Simulation summary

| Crystal | Space group | Case | expt. | Method | Remark | Result |
|---|---|---|---|---|---|---|
| IrBiSe | #198 | at the lattice parameters of IrBiS | - | DD-PBE0+SOC | - | calculated energy gap 0.8 eV |
| MnSnO3 | R3c | - | - | r2SCAN+U | - | high-frequency edge of the phonon DOS 695 cm⁻¹; mean vibrational frequency 338 cm⁻¹; Debye temperature from the mean phonon frequency 648 K; largest phonon band gap 34 cm⁻¹; ZPE 62.8 meV atom⁻¹; isochoric specific heat capacity (298 K) 0.442 kJ/(kg K) |
| Sc14MgHf | #123 | - | - | r2SCAN meta-GGA | - | distance between the nearest scandium and hafnium atoms 3.21 Å; Sc–Sc nearest-neighbor distance 3.22 Å; distance between the nearest scandium and magnesium atoms 3.29 Å |
| Sr4EuCl10 | #139 | - | - | r2SCAN+rVV10 | - | ΔE_f -2.9 eV/atom |
| SiSe2 | #140 | - | - | r2SCAN+rVV10 | - | distance between the nearest silicon and selenium atoms 2.28 Å |
| P6422 tantalum disilicide (10-10)/C2/c niobium pentoxide (001) interface | - | - | - | r2SCAN+rVV10 | - | minimum atom–atom distance between film and substrate 1.74 Å; interface dipole (ID) -1.27 eV |
| ReC2O2I2 | #148 | - | - | r2SCAN+rVV10 | - | hydrostatic pressure coefficient of the energy gap -149 meV/GPa; calculated ∂E_g/∂(ln V) 1.49 eV; calculated hydrostatic deformation potential of the lowest direct gap (dE/d ln V) 1.30 eV; volume scaling exponent of the magnetic moment 0.19; bulk modulus of elasticity 10.0 GPa |
| α-MnS | Fm-3m | - | volume = 17.82 Å³/atom (diffraction) | r2SCAN meta-GGA | - | V/N 17 Å³/atom |
| KY3F10 | #225 | F-site vacancy, Wyck. 48h, x/a = 0, y/b = 0.17, z/c = 0.17 | - | r2SCAN with HSE06 band edges | further charges may be stable | PL FWHM (300 K, hole capture, initial charge 0) 0.79 eV |
| Ag2Ga7 | P-31m | - | - | r2SCAN meta-GGA | - | Ag 4d projected DOS at the Fermi level (states/eV per Ag atom) 0.080; Ga 4s projected DOS at the Fermi level (states/eV per Ga atom) 0.14; Ga 4p projected DOS at the Fermi level (states/eV per Ga atom) 0.26 |
| Sr2Pt3AgSi4 | #115 | - | - | r2SCAN meta-GGA | - | calculated band gap with SOC 0.00 eV |
| ScMo2O7F | #13 | - | - | r2SCAN meta-GGA | without LO-TO splitting | highest optical phonon frequency at Γ 938 cm⁻¹ |
| a-As7Sb7Te86 | - | - | - | r2SCAN+rVV10 | a learned potential made the glass | mass density 5.77 g/cm³ |
| HgCd2Te3 | #9 | - | - | r2SCAN and r2SCAN+rVV10 | - | maximum polar-mode LO frequency ω_LO 161 cm⁻¹ |
| B1 KF | - | - | - | DFT (PBEsol) | - | net magnetic moment μ 0.0 μ_B/atom |
| wurtzite ZnS | - | - | ZnS (phase not stated): Debye temperature = 315 K (calorimetric, limit T to 0 K); ZnS (zincblende, F-43m): zone-centre LO phonon = 350 cm⁻¹ (298 K, Raman scattering) | r2SCAN meta-GGA | - | high-frequency edge of the phonon DOS 343 cm⁻¹; frequency of the highest longitudinal optical (LO) mode at the Γ point 343 cm⁻¹; mean vibrational frequency 214 cm⁻¹; Debye temperature from the mean phonon frequency 410 K; largest phonon band gap 69 cm⁻¹; ZPE 39.7 meV atom⁻¹ |
| Sb4Te3(11-20) surface | #166 | film thickness 8.6 Å | - | HSE06 hybrid DFT | - | calculated lowest direct bandgap 0.504 eV |
| YHfSbO6 | P-31c | - | - | r2SCAN meta-GGA | - | principal EFG component V_zz at the Sb site 2.71 ×10²¹ V/m²; (V_xx − V_yy)/V_zz at the Sb site 0.00; unsigned quadrupole coupling constant (QCC) of Sb 35.6 MHz; highest Sb NQR frequency 10.7 MHz; principal EFG component V_zz at the O site 7.43 ×10²¹ V/m²; (V_xx − V_yy)/V_zz at the O site 0.38 |
| ZnBeTe2 | #31 | native Be interstitial | - | r2SCAN+rVV10 with HSE06 band edges | - | trap level E_t − E_v (-1/-2) 2.56 eV; trap depth E_c − E_t (-1/-2) 0.06 eV |
| Ba3La2Ge4 | #14 | - | - | r2SCAN meta-GGA | - | convex hull distance ΔE_hull 0.0 meV atom⁻¹; atomization energy per atom 4.10 eV/atom; ρ 5.57 g/cm³ |
| La3Si2 | #71 | - | - | r2SCAN meta-GGA | - | principal EFG component V_zz at the Si site -2.77 ×10²¹ V/m²; (V_xx − V_yy)/V_zz at the Si site 0.36 |
| MoSi2N4 on GeI2 | - | - | - | r2SCAN+rVV10 with HSE06 band edges | - | conduction band offset ΔE_c (positive if lower in GeI2) -0.013 eV |
| C10H10AgN2S8 | P-1 | - | - | r2SCAN+D3(BJ) | - | ρ 2.149 g/cm³; average nearest-neighbor distance ⟨d_NN⟩ 1.360 Å; lattice parameter a 7.140 Å; lattice constant b 7.880 Å; c lattice constant 15.04 Å; Ag-site bond length averaged over the 4 nearest neighbours 2.394 Å |
| thiospinel CuIr2S4 | - | - | - | r2SCAN meta-GGA | - | T_c assuming an effective Coulomb repulsion μ* of 0.10 3.4 K; T_c assuming an effective Coulomb repulsion μ* of 0.16 1.4 K |
| chalcopyrite ZnSiSb2 | - | - | - | HSE06 hybrid DFT | - | calculated energy gap 1.2 eV |
| VRu2Zn | #225 | - | - | HSEsol | - | DOS near E_F (about ±0.2 eV) 0.620 states/eV per atom; average electron speed at the Fermi level 4.422 10⁵ m/s; Voigt–Reuss–Hill shear modulus 108.5 GPa; Hill-averaged Young's modulus 287.9 GPa; elastic stiffness c11 376.0 GPa; elastic stiffness c12 226.1 GPa |
| Mn6ZnGeN2 | #123 | - | - | r2SCAN meta-GGA | - | C11 215 GPa; C12 44.6 GPa; C13 62.4 GPa; C33 217 GPa; C44 59.2 GPa; C66 50.4 GPa |
| RbAg2HfBr8 | #2 | - | - | r2SCAN+rVV10 | - | per-atom electron population of the occupied Rb(4p) states 6.0; centroid of the occupied Rb 4p PDOS (E_F = 0) -10.10 eV; per-atom electron population of the occupied Ag(4d) states 9.8; centroid of the occupied Ag 4d PDOS (E_F = 0) -2.96 eV; per-atom electron population of the occupied Hf(5d) states 2.5; per-atom electron population of the occupied Br(4p) states 5.4 |
| LaAg5 | #216 | - | - | HSE06 hybrid DFT | - | calculated energy gap 0.0 eV |
| Nb6C5 on SiGe(100) | - | - | - | r2SCAN meta-GGA | - | specific interface energy γ_i 1.16 J/m^2 |
| SrPd2Ga2(201) surface | #129 | - | - | r2SCAN meta-GGA | - | surface energy σ 1.0 J/m^2 |
| ordered CdTe0.75Se0.25 | #121 | - | - | r2SCAN+rVV10 | - | ρ 5.74 g/cm³; formation energy ΔE_cp relative to the most competing phases 7 meV atom⁻¹; atomization energy per atom 2.50 eV/atom |